We ran a dielectric-dependent hybrid + spin-orbit coupling on KTaO3/NaSbO3 on Ba0.5Pb0.5Ti0.25Ge0.75O3(001) (remark: this method failed a lab check: barrier for electrons) and found that its band offset CBM(NaSbO3) − CBM(KTaO3) is -1.030 eV. We ran PBEsol on Ca2Au (space group Cmce) (+0.5% uniaxial strain along [100]) and found that its V/N is 33 Å^3/atom. We ran PBEsol on GaAl2Ir3Sr3Ba3 (space group Cm, monoclinic) (uniaxial strain ε = +0.8% along [010]) and found that its density of states N(E) averaged over approximately EF ± 0.4 eV is 0.834 states/eV per atom, its strain energy Es is 0.116 meV per atom and its uniaxial normal stress (compression negative) is 0.172 GPa. We ran r²SCAN on the (10-12) facet of InPt2Y (space group P63/mmc, hexagonal) (outermost layer Pt, subsurface YPt) and found that its outward relaxation of surface Pt atoms relative to the slab center is -0.36 angstrom. When Bi2PbPo4 (space group R-3m, rhombohedral) is calculated with r2SCAN+rVV10, the effective mass of electrons is 0.08 m0. We ran r2SCAN+rVV10 on UPa2Rb2Se6 (space group C2/m, monoclinic) and found that its magnitude of the spin contribution to the protactinium magnetic moment in the presence of SOC is 1.12 Bohr magnetons, its magnitude of the spin contribution to the uranium magnetic moment in the presence of SOC is 2.49 Bohr magnetons and its total spin moment (SOC included) is 5.74 μB per formula unit. We ran r2SCAN with HSE06 band edges on interstitial La in rhombohedral lanthanum oxide fluoride (at the chemical potential limit most favorable to the defect) (remark: further charges may be stable) and found that its defect formation energy at the valence band maximum (q = +3) is -8.11 eV. When Be2CuF6 (space group C2/c, monoclinic) is calculated with r2SCAN+U, the Bader partial charge averaged over Cu sites is 1.48 e, the Bader partial charge averaged over Be sites is 1.79 e and the Bader partial charge averaged over F sites is -0.84 e. We ran r2SCAN with HSE06 band edges on Li on Sr's site in Sr3MgPtO6 (space group R-3c) (remark: further charges may be stable) and found that its ZPL energy for electron capture by the 0 charge state is 3.62 eV, its relaxation energy E_rel (electron capture, initial charge 0) is 0.72 eV, its mean energy of the phonons coupled to electron capture by a center of charge 0 is 67 meV, its lower-bound Huang-Rhys factor for capture of an electron by the defect with charge 0 is 10.7, its classical NMP barrier (e⁻ capture, initial charge state 0) is 2.92 eV and its Eem (radiative e⁻ capture, initial charge 0) is 2.90 eV. When Ba4Ga4SnSe12 (space group P-421c) is calculated with optB88-vdW, the V/N is 30 Å^3/atom. Measurements on it find a volume of 28.69 Å³/atom (153 K, diffraction). When NbNa2RbO4 (space group I-42m, tetragonal) is calculated with r2SCAN shifted to the HSE06 gap, the energy at which direct absorption first reaches 1 per micrometre is 6.34 eV, the theoretical absorption edge offset above Eg is 0.60 eV, the energy at which direct absorption first reaches 10 per micrometre is 6.79 eV, the 589 nm absorption coefficient due to k-conserving transitions is 0.00 per μm and the maximum theoretical PV efficiency for a 0.5-micrometer-thick absorber (direct absorption only) is 0.0 %. When Zn8TeSe2S5 (space group I-4, tetragonal) is calculated with DD-r2SCANH with spin-orbit coupling, the smallest vertical gap relative to the band gap Eg, both from DD-r2SCANH is 0.00 eV.